First-principles data

In experiments on EuI2 (P21/c), the density is 5.5 g/cm³ (monoclinic, 298 K) and the formation enthalpy is -574.6 kJ/mol (298 K, Knudsen effusion). monoclinic EuI$_2$ (space group P2$_1$/c) was studied in r2SCAN+rVV10, where its distance to the convex hull equals 0.0 meV/atom, its cohesive energy of the solid equals 3.62 eV/atom, its ρ$_{calc}$ equals 5.64 g/cm3 and its E$_{form}$ (SOC) equals -1.828 eV/atom.

orthorhombic ScVCo$_2$Sb$_2$ (space group Pmn2$_1$) was studied in r²SCAN, where its distance to the convex hull equals 0.0 meV/atom, its cohesive energy of the solid equals 4.39 eV/atom, its ρ$_{calc}$ equals 7.40 g/cm3 and its E$_{form}$ (SOC) equals -0.518 eV/atom.